When monoclinic As2Te3 is calculated with r²SCAN+rVV10, the compression modulus is 26 GPa. In experiments on it, the bulk modulus is 24 GPa (powder, high-pressure X-ray diffraction).
We ran DFT-PBEsol on La3Cu2Li4 (space group C2/m) and found that its compression modulus is 24 GPa.
When PuIr3B2 (space group P6/mmm) is calculated with DFT-r2SCAN, the compression modulus is 262 GPa.
When orthorhombic BaMgF4 (space group Cmc21) is calculated with r²SCAN+rVV10, Reuss's bound, as under hydrostatic pressure, the compression modulus is 57 GPa. As measured, it has a bulk modulus of 60.65 GPa (orthorhombic, 293 K, adiabatic, Hill average of single-crystal constants, ultrasonic pulse).
When tetragonal SmOs4B4 (space group P42/n) is calculated with DFT-r2SCAN, the compression modulus is 274 GPa.
We ran DFT-r2SCAN on V3O4 (space group Fd-3m) and found that its compression modulus is 201 GPa.
When tetragonal Zr4TaIn3 (space group I4/mmm) is calculated with DFT-r2SCAN, the compression modulus is 112 GPa.
When rhombohedral Ca2Co3Au (space group R-3m) is calculated with DFT-PBEsol, the compression modulus is 104 GPa.